Benchmark for C40 NbSi2 (P6222)

Young's modulus
- calculated, r2SCAN+rVV10: 363 GPa
- calculated, MACE-MPA-0 (machine-learned potential): 338.3 GPa
- calculated, PET-OMat-S (machine-learned potential): 297.5 GPa
- calculated, PBE: 334.1 GPa
- calculated, PET-MAD-S 1.6 (machine-learned potential): 337.8 GPa
- calculated, PBEsol: 354 GPa
- calculated, r2SCAN: 357 GPa
- calculated, LDA: 362 GPa
- measured: 362.8 GPa
- measured: 362 GPa

Lattice constant c
- calculated, PBE+D3: 6.548 Å
- calculated, r2SCAN: 6.576 Å
- calculated, AM05: 6.567 Å
- calculated, PBE0: 6.562 Å
- calculated, HSE06: 6.531 Å
- calculated, PBE: 6.611 Å
- calculated, revPBE: 6.632 Å
- calculated, PBEsol: 6.57 Å
- calculated, r2SCAN0: 6.547 Å
- calculated, HSEsol: 6.539 Å
- calculated, LDA: 6.534 Å
- calculated, HSE06+D3: 6.489 Å
- calculated, rVV10: 6.636 Å
- calculated, r2SCAN+D3: 6.551 Å
- measured: 6.592 Å (hexagonal)
- measured: 6.583 Å (hexagonal, powder, X-ray diffraction)
- measured: 6.576 Å (CrSi2 type (C40), X-ray diffraction)
- measured: 6.58 Å (C40)

Lattice thermal conductivity at 300 K
- calculated, r2SCAN: 24 W/(m K)
- measured: 16.6 W/(m K) (thermal conductivity, 293 K)

Heat capacity at 300 K
- calculated, r2SCAN, quasi-harmonic to first order, at constant pressure, with the electrons' part, if any: 66 J/(K mol NbSi2)
- calculated, a learned potential, quasi-harmonic to first order, at constant pressure, without any electrons' part, on a structure that the potential relaxed and DFT didn't: 65.4 J/(K mol NbSi2)
- calculated, PBEsol, quasi-harmonic to first order, at constant pressure: 66.3 J/(K mol NbSi2)
- calculated, r2SCAN: 66 J/(K mol NbSi2)
- measured: 64.6 J/(mol K) (heat capacity, 298.15 K)

Volume
- calculated, optB88-vdW: 14.94 Å³/atom
- calculated, B3LYP: 15 Å³/atom
- calculated, r2SCAN: 14.56 Å³/atom
- calculated, r2SCANh: 14.44 Å³/atom
- calculated, PBE: 14.73 Å³/atom
- calculated, PBE0: 14.39 Å³/atom
- calculated, HSE06: 14.43 Å³/atom
- calculated, PBE+D3: 14.21 Å³/atom
- calculated, PET-MAD (a learned potential that was trained on r2SCAN), at its own relaxed structure and not DFT's: 14.48 Å³/atom
- calculated, r2SCAN+D3: 14.32 Å³/atom
- calculated, PBEsol: 14.38 Å³/atom
- calculated, vdW-DF3-opt2: 14.65 Å³/atom
- calculated, LDA: 14.16 Å³/atom
- calculated, BLYP: 15.5 Å³/atom
- measured: 14.60 Å³/atom (diffraction)

Resistivity at 300 K
- calculated, r2SCAN: 30.87 μΩ cm
- measured: 50.4 μΩ cm (295 K)
- measured: 50 μΩ cm
- measured: 52 μΩ cm (293 K, argon-arc melted)